Compound & Space group & System & Method & Remark & Result & measured \\
\hline
rubidium iron zirconium sulfide RbFeZrS₃ & Cmcm & - & r2SCAN meta-GGA & - & field gradient Vzz (Rb) 3.75 ×10²¹ V/m²; field gradient's asymmetry (Rb) 0.81; quadrupole coupling size (Rb) 12.1 MHz; highest NQR line (Rb) 6.67 MHz; field gradient Vzz (Fe) 3.79 ×10²¹ V/m²; field gradient's asymmetry (Fe) 0.38 & - \\
Sr₃BN₃ & P4/mmm & - & r2SCAN meta-GGA & - & static permittivity 19.4 & - \\
K3Ho3US8 & R-3m & - & r2SCAN+rVV10 & 4f levels left out & energy above hull 16 meV/atom; density 4.54 g/cm³; net moment without 4f moments 0.00 μB per formula unit & - \\
Ca₂MgIn₆ intermetallic & P6/mmm & - & r2SCAN meta-GGA & - & mean Bader basin volume (Ca) 15.4 Å³; mean Bader basin volume (Mg) 10.4 Å³; mean Bader basin volume (In) 32.0 Å³ & - \\
RhPd intermetallic & R3̄m & - & HISS & - & volume 14.1 Å³/atom & - \\
CuAs₂Cl & R3m & - & r2SCAN+rVV10 & - & hole mass (in the ab plane) 1.8 m_e; hole mass (along c) 0.63 m_e & - \\
non-crystalline (SnO₂)₀.₈₅₁(In₂O₃)₀.₁₄₉ & - & - & r2SCAN with HSE06's shift & a learned potential made the glass & theoretical Tauc gap 2.077 eV; refractive index at 633 nm 2.117 & - \\
HfVF6 & Fm-3m & - & r2SCAN+U & - & gap slope with pressure -66.0 meV/GPa; theoretical gap slope with log volume 5.49 eV; theoretical least direct gap slope with log volume 4.82 eV; log moment slope with log volume 0.07; hydrostatic bulk modulus 83.2 GPa & - \\
Ni4ZnO8 & R-3m & - & GGA-PBEsol & - & net moment 0.13 μB/atom & - \\
Ag₂AlBS₄ & I4̄ & - & a fit to the RPA's screening (on r2SCAN's bands) & - & inverse range of the screening 1.32 Å⁻¹ & - \\
RuNi₂Cu intermetallic & P6̄m2 & - & r2SCAN+rVV10 & - & energy of formation 0.14 eV/atom & - \\
Ba₃IrC₃N₃(0001) slab & P6₃/m & 5.7 Å film & DFT-LDA & doubtful: it includes the strain energy of another functional's geometry & surface energy 0.70 J/m2 & - \\
SrCu₄In₂ intermetallic & I4/mcm & (100) surface plane & r2SCAN meta-GGA & - & adsorption energy of whole CH4 in r2SCAN -0.18 eV & - \\
Ti₃Ir₅ intermetallic & Cmmm & - & r2SCAN meta-GGA & - & colour CIELAB (L*) 81; colour CIELAB (a*) -1; colour CIELAB (b*) -2; colour CIELAB (C*) 2 & - \\
SrFeO₃ (strontium ferrate(IV)) & Pm3̄m & start: HSE06 & G0W0@HSE06 & - & splitting of the conduction edge between the spins by G0W0 from HSE06 0.72 eV; splitting of the valence edge between the spins by G0W0 from HSE06 0.47 eV & - \\
K2NaYF6 & Fm-3m & - & r2SCAN+SOC & - & valence spin splitting 0.00 meV; valence spin splitting coefficient α 0.00 eV Å; conduction spin splitting 0.00 meV; conduction spin splitting coefficient α 0.00 eV Å & - \\
cesium sodium titanium sulfide CsNaTiS₃ & C2/c & - & r2SCAN+rVV10 & - & mean electron mass 1.10 m_e & - \\
Fm-3m NdSb(100) on Pm-3m RbAu(100) & - & - & r2SCAN+rVV10 & this method failed a lab check: work of separation & work of separation 0.68 J/m² & - \\
silver bismuth indium sulfide AgBi₂InS₅ & Cmc2₁ & - & r2SCAN meta-GGA & - & bulk modulus 39 GPa & - \\
BN & F-43m & C on B's site next to O on N's site & HSE06 hybrid DFT & C_B–O_N(-3) has rearranged away from the named sites; some electrons of C_B–O_N(-3) may be the host's own & net spin moment (charge -3) 1 μB & - \\
LuZnSn2 & P4/nmm & - & HSE06 hybrid DFT & - & theoretical band gap 0.00 eV & - \\
Cs₃ClF₂ & P3̄m1 & - & r2SCAN+rVV10 & - & electrons per atom (filled shells, Cs 5p) 5.9; band centre from the valence band top (filled shells, Cs 5p) -5.91 eV; electrons per atom (filled shells, Cl 3p) 5.8; band centre from the valence band top (filled shells, Cl 3p) -0.23 eV; electrons per atom (filled shells, F 2p) 5.9; band centre from the valence band top (filled shells, F 2p) -1.02 eV & - \\
Tl₃VS₄ (thallium vanadium sulfide) & I4̄3m & - & HSEsol & - & volume 26.1 Å³/atom & volume = 26.41 Å³/atom (diffraction) \\
Ca₃STe₂ & P3̄m1 & - & HSE06+BSE & - & refractive index at 589 nm with excitons 2.756 & - \\